## α-cristobalite SiO2 [P4_12_12], -1.5% uniaxial strain along [001], other dimensions held
GGA-PBE results
static dielectric constant: 4.0
observed: unstrained SiO2 (cristobalite, P41212): static permittivity 3.81 (ceramic, microwave frequency)

## InHo3 [Pm-3m]
PBEsol, fully quasi-harmonic results
mean linear thermal expansion at 300 K in the full quasi-harmonic approximation by PBEsol: 13.6 10⁻⁶/K

## NbCo2Al [P4/mmm]
WC results
density of states within about 0.2 eV of the Fermi level: 0.710 states/eV per atom
mean Fermi velocity: 3.963 10⁵ m/s

## TaYSrBaO6 [F-43m]
r²SCAN results
density: 6.61 g/cm³
energy above competing phases: 37 meV/atom
cohesive energy: 6.73 eV/atom

## alpha-quartz GeO2 [P3_221]
rigid-ion Morse (force field) results
remark: without LO-TO splitting
highest zone-center phonon frequency: 1041 cm-1
observed: highest zone-centre phonon 960 cm⁻¹ (Raman)

## NaSnSb [P63mc]
r²SCAN results
formation energy: -0.32 eV/atom

## VFeCs2Br6 [Fm-3m]
r2SCAN+U results
largest atomic moment: 3.66 μB
magnetisation: 0.27 T
lead of parallel spins over the best other order: 1 meV per magnetic atom

## CeZr2O6 [Pca21]
GGA-PBEsol results
formation energy: -3.47 eV/atom